HSE run on CaFe2O4-type NaRu₂O₄ finished: sizes of the largest moments within atomic spheres (Ru) = 0.92 μB, sizes of the largest moments within atomic spheres (O) = 0.14 μB
r²SCAN run on K₂PtIn₂O₆ [C2/m, monoclinic] finished: hole mass (along b) = 2.0 m_e, hole mass (at 9° from a) = 3.8 m_e, hole mass (at 9° from the normal to the ab plane) = 10 m_e
r²SCAN run on AgB₃O₅ [Pna2₁, orthorhombic] finished: elastic constant (C11) = 169 GPa, elastic constant (C12) = 113 GPa, elastic constant (C13) = 97.2 GPa, elastic constant (C22) = 287 GPa, elastic constant (C23) = 87.2 GPa, elastic constant (C33) = 165 GPa
HSE run on Ce2O3 [P-3m1] finished: theoretical least direct gap = 2.99 eV [experiment: band gap = 2.4 eV (optical measurement)]
r²SCAN run on TaMoSi [P6̄2m, hexagonal] finished: interband ε2 (3 eV) = 24, interband ε2 (5 eV) = 12
r2SCAN + spin-orbit coupling run on Cd₂GeSiP₄ [I4̄, tetragonal], conduction-band electrons finished: Seebeck coefficient at 900 K (doping 1e+18 per cm³) = -672 μV/K, Seebeck coefficient at 900 K (doping 1e+19 per cm³) = -474 μV/K, Seebeck coefficient at 900 K (doping 1e+20 per cm³) = -283 μV/K, Seebeck coefficient at 900 K (doping 1e+21 per cm³) = -118 μV/K
r2SCAN0 run on beta-MgMoO₄ (remark: without LO-TO splitting) finished: top optical phonon = 1039 cm⁻¹
r²SCAN run on SrCoRhO₄ [Pnma, orthorhombic] finished: bulk modulus = 192 GPa
GGA-PBEsol run on KU₂Se₆ [Immm, orthorhombic] (remark: doubtful: the k-mesh, or the interpolation on it, may be too coarse) finished: net moment = 0.4 μB per atom
r²SCAN run on Zr₃Fe₇B₂ [R3̄m, rhombohedral] finished: largest spin moment within a sphere = 2.66 μB
r²SCAN run on Y₉Al₅S₂₁ [R3, rhombohedral] finished: volume = 21 Å³ per atom
r²SCAN run on CdBi3N [Pm-3m] finished: lowest optical phonon at the zone centre (negative if imaginary) = -192.6 cm⁻¹
HSE run on SrCo₃(P₂O₇)₂ [P2₁/c, monoclinic], (100)-oriented surface, terminated by O (out of PO), with a half-occupied layer of Sr, P (out of PO) and O beneath, from the bulk band edges finished: surface electron affinity = 2.6 eV
r²SCAN run on ZrNbWN5 [Pnma] finished: density = 7.06 g/cm³, cohesive energy = 6.50 eV/atom
r2SCAN with HSE06 band edges run on BaSr₄Au₂O₈ [I4/mmm, tetragonal], V_Sr defect (remark: further charges may be stable) finished: emission width at 300 K (electron capture at charge -1) = 0.52 eV
r²SCAN run on YAl2N3 [Cmc21], at 300 K finished: frequency below which heat is carried (50%) = 74 cm-1, frequency below which heat is carried (90%) = 330 cm-1
vdW-DF2 run on Ba₂RuCdO₆ [Fm3̄m, cubic] finished: net moment = 0.2 μB per atom
r²SCAN run on La₅Si₃N₉ [Cmce, orthorhombic] finished: nearest neighbours (Si–N) = 1.71 Å, nearest neighbours (La–N) = 2.41 Å
HSE run on Ta₄V₂Si₅ [C2/c, monoclinic], Sb_Si defect (next to 3 Si, 5 Ta and 2 V), substituted fraction x = 1/20 finished: substitution energy = 2.4 eV
r2SCAN shifted to the HSE06 gap run on Pb₄P₆N₁₂S [I4̄3m, cubic] finished: refractive index at long wavelengths = 2.27, electronic permittivity = 5.14, refractive index at 589 nm = 2.36, Abbe number = 19, onset of direct absorption at 1 per μm = 3.62 eV, theoretical onset above band gap = 0.49 eV
r²SCAN run on NbSi2P4 [P63/mmc] finished: density = 3.25 g/cm³, cohesive energy = 4.58 eV/atom, states at Fermi level = 0.241 per eV per atom
HSE run on chalcopyrite ZnSiP₂, Siᵢ defect finished: transition level above valence band (+2/0) = 1.12 eV, transition level below conduction band (+2/0) = 0.87 eV, transition level above valence band (0/-1) = 1.87 eV, transition level below conduction band (0/-1) = 0.12 eV
r2SCAN+rVV10 run on Zn3(PO4)2·8H2O [C2/m] finished: volume = 8 Å³ per atom
r²SCAN run on RaReN₃ [C2/c, monoclinic] finished: theoretical least direct gap with spin-orbit coupling = 2.05 eV